First-principles data

Formula & Symmetry & Case & Method & Remark & Result & lab value \\
\hline
cubic InAs (110) with a fcc Ni (110) overlayer & - & - & r²SCAN+rVV10 with HSE06 band edges & this method failed a lab check: a barrier's change between two metals on one substrate & n-type Schottky barrier height -0.47 eV; p-type Schottky barrier height 0.76 eV & - \\
Li$_4$(BH$_4$)(NH$_2$)$_3$ & I2$_1$3 & - & r²SCAN shifted to the HSE06 gap & - & RI (long-wavelength limit) 1.58; electronic part of the relative permittivity (ε$_{el}$) 2.49; n(589 nm) 1.59; Abbe value 47; direct absorption edge (α = 1 μm⁻¹) 5.47 eV; calculated absorption onset energy minus bandgap 0.24 eV & - \\
Y$_4$S$_4$TeSe & C2/m & - & rev-vdW-DF2 & - & volume 28 Å³ per atom & - \\
CaZnGa2Al & I-4m2 & - & BEEF-vdW & - & lowest ω$_{opt}$(Γ) (< 0 if imaginary) 66.34 cm⁻¹ & - \\
InVO$_4$ & Pnc2 & temperature: 600 K & r²SCAN & - & phonon frequency below which 50% of the heat is carried for a grain size of 100 nm 85 cm⁻¹; phonon frequency below which 90% of the heat is carried for a grain size of 100 nm 458 cm⁻¹ & - \\
Zr$_2$RuSi$_2$ & Immm & - & GGA-PBEsol & - & lowest ω$_{opt}$(Γ) (< 0 if imaginary) 148.3 cm⁻¹ & - \\
RbAgBr$_2$ & P4/nmm & keeping the CsAgBr$_2$ lattice & HSE & - & calculated energy band gap 2.8 eV & - \\
K2Sm2IrO7 & R-3c & at 300 K & r²SCAN & - & lattice thermal conductivity 2.8 W/(m K); κ$_{lat}$ without phonon-isotope scattering 2.8 W/(m K); lattice thermal conductivity including grain-boundary scattering (100 nm grains) 2.0 W/(m K); phononic thermal diffusivity 1.2 mm²/s; ρc_v 2.35 MJ/(m³ K); heat-capacity-weighted phonon–phonon linewidth in per cent of frequency 3.4 & - \\
tetragonal Ag2MgSiTe4 & I-42m & - & HSE06 with spin–orbit coupling & - & intrinsic a-axis thermopower at 600 K -505 μV K⁻¹; intrinsic a-axis thermopower at 900 K -269 μV K⁻¹; intrinsic S$_{cc}$(600 K) -398 μV K⁻¹; intrinsic S$_{cc}$(900 K) -71 μV K⁻¹ & - \\
BiScS3 & P21/m & - & HSE06 with spin–orbit coupling & - & undoped thermopower at 900 K with ∇T along the direction of best electrical conduction 100 μV K⁻¹; Seebeck coefficient S of the undoped material at 900 K along the axis of second-highest conductivity -218 μV K⁻¹; undoped Seebeck coefficient along the third-best conducting direction at 900 K 849 μV K⁻¹ & - \\
tetragonal Ta$_2$Si (112)/trigonal SnSe$_2$ (0001) & - & - & r²SCAN+rVV10 & this method failed a lab check: work of separation & interfacial work of separation 2.97 J/m2 & - \\
hafnon (HfSiO$_4$) & - & nearest-neighbor N$_{O}$–V$_{O}$ pair & HSE & the host may rearrange around N_O–v_O(+7); N_O–v_O(+7) may not be converged; N_O(+5) may not be converged; the host may rearrange around N_O(+5) & complex binding energy (Fermi level at the valence band maximum, > 0 is attractive) -2.10 eV & - \\
MgSnAsP & Cc & - & r²SCAN and r²SCAN+rVV10 & signs depend on the cell's orientation & r$_{23}$ -3.41 pm/V; r$_{13}$ 3.31 pm/V; r$_{42}$ -3.20 pm/V; r$_{51}$ 3.10 pm/V; r$_{53}$ 0.47 pm/V; r$_{21}$ 0.43 pm/V & - \\
Zn$_2$SnGeN$_4$ & I$\bar{4}$ & uniaxially strained by +0.5% along [001] & r²SCAN & - & volume 12 Å³ per atom & - \\
TiGe & P-6m2 & - & rev-vdW-DF2+SOC & - & electronic DOS in a window of about ±0.2 eV centered on the Fermi energy 0.686 states/eV per atom; highest spin magnetic moment among all atomic sites 0.940 Bohr magnetons; max. abs. orbital moment on a single atom 0.020 Bohr magnetons & - \\
Pb$_3$SnO$_6$ & R$\bar{3}$ & +2% uniaxial deformation along [11$\bar{2}$0], cell otherwise fixed & LDA & - & E$_{strain}$ 3.437 meV/atom; uniaxial stress σ (positive in tension) 3.897 GPa & - \\
AgSc(SeO$_4$)$_2$ & C2/m & - & r²SCAN & - & convex hull distance ΔE$_{hull}$ 12 meV/atom; cohesive energy 4.21 eV per atom; crystallographic density D$_x$ 4.14 g/cm3 & - \\
SrAl2Si2O8 & C2/c & - & r²SCAN & - & band-gap shift per unit pressure 45.6 meV/GPa; calculated change in band gap per unit volumetric strain -4.16 eV; calculated hydrostatic deformation potential of the lowest direct gap (dE/d ln V) -4.38 eV; bulk modulus 91.1 GPa & bulk modulus = 84 GPa (monoclinic feldspar, single crystal, single-crystal XRD in diamond-anvil cell) \\
CaIr$_3$Ga$_2$ & P6/mmm & - & r²SCAN & - & 5d orbital population per Ir atom (occupied states) 8.2; mean energy of the filled iridium 5d states measured from the Fermi level -2.53 eV; 4s orbital population per Ga atom (occupied states) 1.2; mean energy of the filled gallium 4s states measured from the Fermi level -7.38 eV; 4p orbital population per Ga atom (occupied states) 2.3; mean energy of the filled gallium 4p states measured from the Fermi level -3.92 eV & - \\
EuMn$_2$GeN & Cmcm & - & r²SCAN & - & Eu 5d partial density of states at the Fermi level per eV per Eu atom 0.10; Eu 4f partial density of states at the Fermi level per eV per Eu atom 1.76; Mn 3d partial density of states at the Fermi level per eV per Mn atom 0.28; Ge 4s partial density of states at the Fermi level per eV per Ge atom 0.021; Ge 4p partial density of states at the Fermi level per eV per Ge atom 0.19; N 2p partial density of states at the Fermi level per eV per N atom 0.12 & - \\
P21/c XeF4(11-1) on P63/mmc MoSe2(0001), fit 2 & - & - & r²SCAN+rVV10 with HSE06 band edges & - & valence-band edge of XeF$_4$ above that of MoSe$_2$ -3.96 eV; conduction-band edge of XeF$_4$ above that of MoSe$_2$ -0.717 eV & - \\
ordered Mg$_{0.25}$Cd$_{0.75}$Br$_2$ & R$\bar{3}$m & - & HSE & - & calculated electronic band gap of a single layer 4.67 eV & - \\
delta-GeS$_2$ & I4$_1$/acd & - & r²SCAN+rVV10 & - & calculated minimum direct band gap 2.56 eV & - \\
thortveitite-type Sc$_2$Si$_2$O$_7$ & - & temperature: 300 K & r²SCAN & - & upper cut-off frequency enclosing 50% of the integrated spectral thermal conductivity κ(ω) 90 cm⁻¹; upper cut-off frequency enclosing 90% of the integrated spectral thermal conductivity κ(ω) 305 cm⁻¹ & - \\